First-principles data

When RhNiFe4 (P3m1, trigonal) is calculated with r2SCAN, the volume is 12.3 Å³/atom.
When MoTaC (C2/m, monoclinic) is calculated with r2SCAN, the volume is 13.2 Å³/atom.
We ran r²SCAN+rVV10 on ScRb3Sb2Se6 (C2/m, monoclinic) and found that its volume is 29.3 Å³/atom.
When CuBa2AsP (Pmmn, orthorhombic) is calculated with r²SCAN+rVV10, the volume is 28.5 Å³/atom.
When W7Mo5 (Cmmm) is calculated with r2SCAN, the volume is 15.8 Å³/atom.
When Li13Mn4P7O12 (I-42m, tetragonal) is calculated with HSE06, the volume is 12.2 Å³/atom.
When Cu2BaO2 (I4_1/amd, tetragonal) is calculated with PBEsol, the volume is 16.0 Å³/atom. When it is measured, the volume is 16.48 Å³/atom (diffraction).
We ran r²SCAN+rVV10 on GaAlSbAs (I212121) and found that its volume is 25.6 Å³/atom.
When GaLiLa (P6_3/mmc, hexagonal) is calculated with r2SCAN, the volume is 23.6 Å³/atom.
When cadmium monosulfide (R3m, rhombohedral) (3 GPa) is calculated with Stillinger-Weber (force field), the volume is 23.7 Å³/atom. When CdS (F-43m) at ambient pressure is measured, the volume is 24.81 Å³/atom (diffraction).
When BiTlLiK (R3m, rhombohedral) is calculated with HSE06, the volume is 34.2 Å³/atom.
When ordered Mg0.8Zn0.2Se (R3m, rhombohedral) is calculated with HSE06, the volume is 25.7 Å³/atom.